Computed values

monoclinic Ni5B2 in C2/c
functional: r2SCAN
atomic volume: 9.1 Å³ per atom

α-AgGaO2 in R-3m, +1.6% uniaxial strain along [0001]
functional: CHGNet 0.3.0 (machine-learned potential)
atomic volume: 12.6 Å³ per atom
observed: unstrained AgGaO2 (Pna21): volume = 13.59 Å³/atom (293 K, diffraction)

FeSi in Pm-3m
functional: PBEsol
atomic volume: 10.2 Å³ per atom

HfCo4As2 in P42/mnm
functional: PBEsol
atomic volume: 12.6 Å³ per atom

monoclinic BaSnMoO6 in P21/m
functional: r2SCAN
atomic volume: 17.6 Å³ per atom

tetragonal K2NaGeOF5 in I4mm
functional: r2SCAN
atomic volume: 13.8 Å³ per atom

ZrTi2B6 in R-3m
functional: HSE06
atomic volume: 9.0 Å³ per atom

tetragonal RbKMgH4 in I4mm, at 15 GPa
functional: PBEsol
atomic volume: 11.6 Å³ per atom